According to r²SCAN+rVV10, Ag1 Pd1 Sb1 Se3 (P2$_{1}$2$_{1}$2$_{1}$, no. 19) has a shear modulus G of 12.1 GPa, an E-modulus of 32.8 GPa, a lateral contraction ratio ν of 0.35, a density of 6.71 g cm⁻³, a bulk modulus −V(∂P/∂V) of 36.0 GPa and a universal anisotropy index (5G_V/G$_{R}$ + K$_{V}$/K$_{R}$ − 6) of 2.0.
At the r²SCAN+rVV10 level, B2 SnTe shows a shear modulus G of 6.0 GPa, an E-modulus of 17.3 GPa, a lateral contraction ratio ν of 0.44, a density of 7.14 g cm⁻³, a bulk modulus −V(∂P/∂V) of 45.7 GPa and a universal anisotropy index (5G_V/G$_{R}$ + K$_{V}$/K$_{R}$ − 6) of 23. Measurements on SnTe (Fm-3m) find a shear modulus of 19.7 GPa (ultrasonic pulse echo), a Young's modulus of 51.2 GPa (ultrasonic pulse echo), a Poisson's ratio of 0.3 (ultrasonic pulse echo) and a density of 6.15 g/cm³ (solid at the melting point). Measurements on SnTe (cubic, Fm-3m) find a bulk modulus of 43.5 GPa (300 K).
According to DFT (r2SCAN), Mo3 Si4 (I4/mmm, no. 139) has a shear modulus G of 176 GPa, an E-modulus of 420 GPa, a lateral contraction ratio ν of 0.19, a density of 6.94 g cm⁻³, a bulk modulus −V(∂P/∂V) of 227 GPa and a universal anisotropy index (5G_V/G$_{R}$ + K$_{V}$/K$_{R}$ − 6) of 0.29.
According to DFT (r2SCAN), PtCu2Ag (Cmmm) has a shear modulus G of 54.1 GPa, an E-modulus of 147 GPa, a lateral contraction ratio ν of 0.36, a density of 12.9 g cm⁻³, a bulk modulus −V(∂P/∂V) of 172 GPa and a universal anisotropy index (5G_V/G$_{R}$ + K$_{V}$/K$_{R}$ − 6) of 3.0.
According to DFT (LDA), C15 Laves phase TaV$_{2}$ has a shear modulus G of 37 GPa and an E-modulus of 104 GPa. In experiments on it, the shear modulus is 47.8 GPa (10 K, resonant ultrasound spectroscopy). In experiments on TaV2 (alloy, Im-3m), the Young's modulus is 143.8 GPa (295 K, resonant ultrasound spectroscopy).
At the DFT (r2SCAN) level, Ca1 La1 Zn3 (Cmcm, no. 63) shows a shear modulus G of 16.3 GPa, an E-modulus of 43.3 GPa, a lateral contraction ratio ν of 0.33, a density of 5.15 g cm⁻³, a bulk modulus −V(∂P/∂V) of 38.0 GPa and a universal anisotropy index (5G_V/G$_{R}$ + K$_{V}$/K$_{R}$ − 6) of 1.3.
According to DFT (r2SCAN), ordered Ta$_{0.75}$Nb$_{0.25}$Mo$_{2}$ (Immm, no. 71) has a shear modulus G of 113 GPa, an E-modulus of 295 GPa, a lateral contraction ratio ν of 0.30, a density of 11.9 g cm⁻³, a bulk modulus −V(∂P/∂V) of 250 GPa and a universal anisotropy index (5G_V/G$_{R}$ + K$_{V}$/K$_{R}$ − 6) of 0.20.
At the r²SCAN+rVV10 level, C2 N2 Pb1 S2 (C2/c, no. 15) shows a shear modulus G of 16.2 GPa, an E-modulus of 41.9 GPa, a lateral contraction ratio ν of 0.29, a density of 4.18 g cm⁻³, a bulk modulus −V(∂P/∂V) of 30.1 GPa and a universal anisotropy index (5G_V/G$_{R}$ + K$_{V}$/K$_{R}$ − 6) of 0.96. In the lab, it shows a density of 3.82 g/cm³ (monoclinic).
At the DFT (r2SCAN) level, Rh48 Si1 W23 (Pm, no. 6) shows a shear modulus G of 143 GPa and an E-modulus of 371 GPa.
According to DFT (r2SCAN), double perovskite Sr$_{2}$GdNbO$_{6}$ has a shear modulus G of 72.8 GPa, an E-modulus of 187 GPa, a lateral contraction ratio ν of 0.28, a density of 6.04 g cm⁻³, a bulk modulus −V(∂P/∂V) of 144 GPa and a universal anisotropy index (5G_V/G$_{R}$ + K$_{V}$/K$_{R}$ − 6) of 0.15.
At the DFT (r2SCAN) level, Ga1 La2 Mg1 (P4/mmm, no. 123) shows a shear modulus G of 20.6 GPa, an E-modulus of 53.0 GPa, a lateral contraction ratio ν of 0.29, a density of 5.30 g cm⁻³ and a bulk modulus −V(∂P/∂V) of 41.0 GPa.
At the DFT (r2SCAN) level, Cu5 Rh1 (R32, no. 155) shows a shear modulus G of 55.2 GPa, an E-modulus of 150 GPa, a lateral contraction ratio ν of 0.36, a density of 9.73 g cm⁻³, a bulk modulus −V(∂P/∂V) of 178 GPa and a universal anisotropy index (5G_V/G$_{R}$ + K$_{V}$/K$_{R}$ − 6) of 0.43.
According to DFT (r2SCAN), ordered Sr$_{0.5}$Ca$_{0.5}$TiGeO$_{5}$ (P2$_{1}$, no. 4) has a shear modulus G of 49.3 GPa, an E-modulus of 130 GPa, a lateral contraction ratio ν of 0.31, a density of 4.41 g cm⁻³, a bulk modulus −V(∂P/∂V) of 109 GPa and a universal anisotropy index (5G_V/G$_{R}$ + K$_{V}$/K$_{R}$ − 6) of 4.1.
At the DFT (r2SCAN) level, Co1 Mn1 Sn4 (I4/m, no. 87) shows a shear modulus G of 40.5 GPa, an E-modulus of 103 GPa, a lateral contraction ratio ν of 0.27, a density of 8.06 g cm⁻³, a bulk modulus −V(∂P/∂V) of 74.3 GPa and a universal anisotropy index (5G_V/G$_{R}$ + K$_{V}$/K$_{R}$ − 6) of 0.89.
At the r²SCAN+U level, Ca1 La2 Mn1 O6 (R-3, no. 148) shows a shear modulus G of 54.3 GPa, an E-modulus of 144 GPa, a lateral contraction ratio ν of 0.33, a density of 5.97 g cm⁻³, a bulk modulus −V(∂P/∂V) of 138 GPa and a universal anisotropy index (5G_V/G$_{R}$ + K$_{V}$/K$_{R}$ − 6) of 2.0.
According to DFT (r2SCAN), Ba1 Ir2 O6 (R3, no. 146) has a shear modulus G of 45.2 GPa, an E-modulus of 116 GPa, a lateral contraction ratio ν of 0.28, a density of 7.37 g cm⁻³, a bulk modulus −V(∂P/∂V) of 89.7 GPa and a universal anisotropy index (5G_V/G$_{R}$ + K$_{V}$/K$_{R}$ − 6) of 0.38.
According to r²SCAN+rVV10, La6 Pt1 Se5 (C2/m, no. 12) has a shear modulus G of 33.8 GPa, an E-modulus of 87.6 GPa, a lateral contraction ratio ν of 0.30, a density of 6.98 g cm⁻³, a bulk modulus −V(∂P/∂V) of 71.4 GPa and a universal anisotropy index (5G_V/G$_{R}$ + K$_{V}$/K$_{R}$ − 6) of 0.93.
According to DFT (r2SCAN), CrNi2Pt (P4/mmm) has a shear modulus G of 111 GPa, an E-modulus of 282 GPa, a lateral contraction ratio ν of 0.27, a density of 12.2 g cm⁻³, a bulk modulus −V(∂P/∂V) of 200 GPa and a universal anisotropy index (5G_V/G$_{R}$ + K$_{V}$/K$_{R}$ − 6) of 0.49.
According to r²SCAN+rVV10, C$_{7}$H$_{4}$OCl$_{2}$ (P2$_{1}$, no. 4) has a shear modulus G of 4.3 GPa, an E-modulus of 11.6 GPa, a lateral contraction ratio ν of 0.35, a density of 1.72 g cm⁻³, a bulk modulus −V(∂P/∂V) of 12.0 GPa and a universal anisotropy index (5G_V/G$_{R}$ + K$_{V}$/K$_{R}$ − 6) of 7.3.
According to DFT (r2SCAN), C1 Cd1 Ti2 (P6$_{3}$/mmc, no. 194) has a shear modulus G of 70 GPa and an E-modulus of 178 GPa.
At the r²SCAN+U level, Mn1 Na2 O4 Si1 (Pc, no. 7) shows a shear modulus G of 29.9 GPa, an E-modulus of 79.6 GPa, a lateral contraction ratio ν of 0.33, a density of 3.06 g cm⁻³, a bulk modulus −V(∂P/∂V) of 78.3 GPa and a universal anisotropy index (5G_V/G$_{R}$ + K$_{V}$/K$_{R}$ − 6) of 0.44.
According to DFT (r2SCAN), Co2Rh (P63/mmc) has a shear modulus G of 87 GPa and an E-modulus of 233 GPa.
According to DFT (r2SCAN), Ir2 Ta1 V1 (P4/mmm, no. 123) has a shear modulus G of 134 GPa, an E-modulus of 349 GPa, a lateral contraction ratio ν of 0.30, a density of 17.3 g cm⁻³, a bulk modulus −V(∂P/∂V) of 291 GPa and a universal anisotropy index (5G_V/G$_{R}$ + K$_{V}$/K$_{R}$ − 6) of 0.45.
At the DFT (r2SCAN) level, Na3Ti8N12 (P-3m1) shows a shear modulus G of 87 GPa and an E-modulus of 217 GPa.